1. InBi in F-43m: PET-OMat-S (machine-learned potential) volume 40.4 Å3/atom [experiment: InBi (P4/nmm): volume 29.88 Å³/atom (diffraction)]
2. FeMn$_6$Pt in #123: r²SCAN volume 14.0 Å3/atom
3. As$_2$Ba$_6$PSb in #14: r2SCAN+rVV10 volume 42.3 Å3/atom
4. Ba$_{16}$Cu$_7$LaO$_{48}$TaTe$_7$ in #65: r2SCAN+U volume 14.0 Å3/atom
5. ZrTa5C2 in P4/mmm: r²SCAN volume 15.7 Å3/atom
6. Au$_3$Cu$_2$Pd$_8$ in #10: r²SCAN volume 15.4 Å3/atom
7. Sr2BiCmO6 in P21/c: r²SCAN volume 15.4 Å3/atom
8. AlSe (aluminum monoselenide) in #160: r2SCAN+rVV10 volume 25.0 Å3/atom
9. Al$_2$GaHf$_2$W in #12: PBEsol volume 17.0 Å3/atom
10. Ba$_4$H$_4$SSe in #65: B1WC volume 22.5 Å3/atom
11. As3Se2 in R-3m: r2SCAN+rVV10 volume 22.4 Å3/atom
12. P$_2$Se$_5$ (phosphorus pentaselenide) in #14: r2SCAN-L volume 28.8 Å3/atom [experiment: volume 26.97 Å³/atom (295 K, diffraction)]
13. WSe5 in P21: r2SCAN+rVV10 volume 24.9 Å3/atom
14. Al$_2$FePd in #225: r²SCAN volume 13.2 Å3/atom
15. Sn3Si3Bi in P-3: r²SCAN volume 29.2 Å3/atom
16. Ca2Mg2As3 in C2/m: r²SCAN volume 23.7 Å3/atom